{"compound": "Ca₃TlCs₄F₁₂", "space_group": "Im3̄m, cubic", "method": "DFT (r2SCAN)", "V/N [Å^3/atom]": 19.1}
{"compound": "Sn₂Zn₂Ca", "space_group": "P2₁/m, monoclinic", "method": "DFT (r2SCAN)", "V/N [Å^3/atom]": 23.2}
{"compound": "OsRuP₄", "space_group": "P2/m, monoclinic", "method": "DFT (r2SCAN)", "V/N [Å^3/atom]": 14.7}
{"compound": "LiCuPt₂", "space_group": "Fm3̄m, cubic", "method": "HSEsol", "V/N [Å^3/atom]": 12.7}
{"compound": "CaBa₂I₆", "space_group": "P2₁/c, monoclinic", "method": "r²SCAN+rVV10", "V/N [Å^3/atom]": 41.9}
{"compound": "Zn₅Mn", "space_group": "Cmmm, orthorhombic", "method": "DFT (LDA)", "V/N [Å^3/atom]": 12.8}
{"compound": "Th3VN6", "space_group": "Cmc21", "method": "DFT (r2SCAN)", "V/N [Å^3/atom]": 15.7}
{"compound": "Ni7Sn", "space_group": "Fm-3m", "method": "DFT (r2SCAN)", "V/N [Å^3/atom]": 11.6}
{"compound": "BeLiBO₃", "space_group": "P1̄, triclinic", "method": "DFT (r2SCAN)", "V/N [Å^3/atom]": 8.4, "experiment": "volume = 8.54 Å³/atom (293 K, diffraction)"}
{"compound": "BiGdO₄", "space_group": "P2₁/c, monoclinic", "method": "SevenNet-l3i5 (machine-learned potential)", "V/N [Å^3/atom]": 14.3}
{"compound": "Mg4Ag3", "space_group": "I4/mmm", "method": "DFT (r2SCAN)", "V/N [Å^3/atom]": 18.5}
{"compound": "Ag₂Pd₂Ba₃", "space_group": "Immm, orthorhombic", "method": "DFT (r2SCAN)", "V/N [Å^3/atom]": 30.4}
{"compound": "Al₅N₂P₃", "space_group": "R3m, rhombohedral", "method": "GAM", "V/N [Å^3/atom]": 16.3}
{"compound": "ZnMg₂BN₃", "space_group": "P6₃/mmc, hexagonal", "system": "-2.25% biaxial strain parallel to (0001)", "method": "hybrid DFT (HSE06)", "V/N [Å^3/atom]": 11.7}
{"compound": "Sn₅AuAs₄", "space_group": "I4/mmm, tetragonal", "method": "DFT (r2SCAN)", "V/N [Å^3/atom]": 23.6}
{"compound": "Ga₃Cu₃Te₄Se₂", "space_group": "C2, monoclinic", "method": "r²SCAN+rVV10", "V/N [Å^3/atom]": 25.1}
{"compound": "Ni₂Ir₅Si₂Ge₂", "space_group": "P3m1, trigonal", "method": "DFT (r2SCAN)", "V/N [Å^3/atom]": 14.0}
{"compound": "Cu₂SiS₃", "space_group": "Imm2, orthorhombic", "method": "DFT (PBEsol)", "V/N [Å^3/atom]": 17.1}
{"compound": "Li2Ag2Zn2GeSiO8", "space_group": "P21", "method": "hybrid DFT (HSE06)", "V/N [Å^3/atom]": 12.1}
{"compound": "HgMgO₂", "space_group": "R3̄m, rhombohedral", "method": "DFT (PBEsol)", "V/N [Å^3/atom]": 13.3}
{"compound": "BiBa₂Li₂P", "space_group": "P6̄m2, hexagonal", "method": "r²SCAN+rVV10", "V/N [Å^3/atom]": 29.1}
{"compound": "HfRb₂Br₄I₂", "space_group": "C2/m, monoclinic", "method": "MS-PBEl", "V/N [Å^3/atom]": 44.1}
{"compound": "Al₂La₂S", "space_group": "R3̄m, rhombohedral", "method": "DFT (r2SCAN)", "V/N [Å^3/atom]": 25.8}
{"compound": "La4Ag2PbGa", "space_group": "R-3m", "system": "+1.2% uniaxial strain along [11-20]", "method": "DFT (r2SCAN)", "V/N [Å^3/atom]": 28.9}